According to r2SCAN meta-GGA, PbBiF7 in No. 4 has a ΔHf of -2.32 eV atom⁻¹.

At the r²SCAN+rVV10 level, RbTl2NbO4 in No. 31 shows a ΔHf of -1.92 eV atom⁻¹.

At the r2SCAN meta-GGA level, CrMn2Pt in No. 123 shows a ΔHf of -0.47 eV atom⁻¹.

According to vdW-DF3-opt1, PtPd3Au2 in No. 123 (remark: doubtful: it includes the strain energy of another functional's geometry) has a ΔHf of -0.05 eV atom⁻¹.

According to r2SCAN meta-GGA, K5AmO6 in No. 12 has a ΔHf of -1.85 eV atom⁻¹.

According to r2SCAN meta-GGA, ScCo2RhB in No. 123 has a ΔHf of -0.46 eV atom⁻¹.

According to RPA@r²SCAN, V5Ru3 in No. 123 has a ΔHf of -0.32 eV atom⁻¹.

According to GGA-PBEsol, Mg6CdO7 in No. 139 has a ΔHf of -2.51 eV atom⁻¹.

At the r²SCAN+U level, Eu2Fe(BO3)2 in C2/m shows a ΔHf of -2.78 eV atom⁻¹.

According to r2SCAN meta-GGA, La2RuAgN in No. 123 has a ΔHf of -0.69 eV atom⁻¹.

According to PET-OMAD-S (machine-learned potential), LaPtIrP2 in No. 119 (remark: doubtful: it relaxed to a cell whose proportions differ from the given one's by over 8%) has a ΔHf of -0.92 eV atom⁻¹.

According to RPA@r²SCAN, CdTiGa2 in No. 123 has a ΔHf of -0.25 eV atom⁻¹.

At the PET-OMat-S (machine-learned potential) level, CoSi2 in P4/mmm shows a ΔHf of -0.34 eV atom⁻¹. Measurements on CoSi2 (Fm-3m) find a formation enthalpy of -98.7 kJ/mol, or -0.341 eV/atom (powder, 298 K, Knudsen effusion mass spectrometry).

According to r²SCAN+rVV10, Pb3GeTe4 in P4/mmm has a ΔHf of -0.33 eV atom⁻¹.

According to r²SCAN+rVV10, Tb6CoTe2 in No. 26 (spin-unpolarized) has a ΔHf of -0.77 eV atom⁻¹.

According to r²SCAN+rVV10, YSe2S in No. 63 has a ΔHf of -1.48 eV atom⁻¹.

At the r²SCAN+rVV10 level, CsKSiTe2S in No. 2 shows a ΔHf of -0.98 eV atom⁻¹.

According to r2SCAN meta-GGA, Sr3Au8 in No. 71 has a ΔHf of -0.65 eV atom⁻¹.

At the r2SCAN meta-GGA level, Hf2CoRhAs2 in No. 6 shows a ΔHf of -0.93 eV atom⁻¹.

According to GGA-PBEsol, Mo2IrAl9 in No. 149 has a ΔHf of -0.29 eV atom⁻¹.

At the r2SCAN meta-GGA level, MgHgTe2 in No. 122 shows a ΔHf of -0.62 eV atom⁻¹.

At the vdW-DF2 level, Fe2Ge3 in No. 116 shows a ΔHf of 0.14 eV atom⁻¹.

According to r2SCAN meta-GGA, ScMg2Pt in No. 63 has a ΔHf of -0.69 eV atom⁻¹.

At the GGA-PBEsol level, CaRhAl4Si2 in P4/mmm shows a ΔHf of -0.54 eV atom⁻¹.